First-principles data

crystal; space group; case; theory; V/N [Å3/atom]; measured
NaCeP2Se6; P2_1/c; -; hybrid DFT (HSE06); 26.5; volume 25.52 Å³/atom (293 K, diffraction)
HgAlSF; P3m1; -; PET-MAD-S 1.6+D3(BJ) (machine-learned potential); 23.0; -
ScTiP2; P4/mmm; -; SevenNet-0 (machine-learned potential); 17.2; -
Pd2InAl2; C2/m; -; optPBE-vdW; 18.1; -
Ta2CdC; P63/mmc; -; DFT (PBEsol); 15.2; -
ZrxSi1−xO2 (x = 0.925); P2_1/c; configurationally random alloy; DFT (r2SCAN); 11.6; -
HfPt4Se9Te; P3m1; +2.4% biaxial strain in the (0001) plane; r2SCAN+rVV10+SOC; 22.6; -
K2TlScF6; R-3; -; DFT (r2SCAN); 18.4; -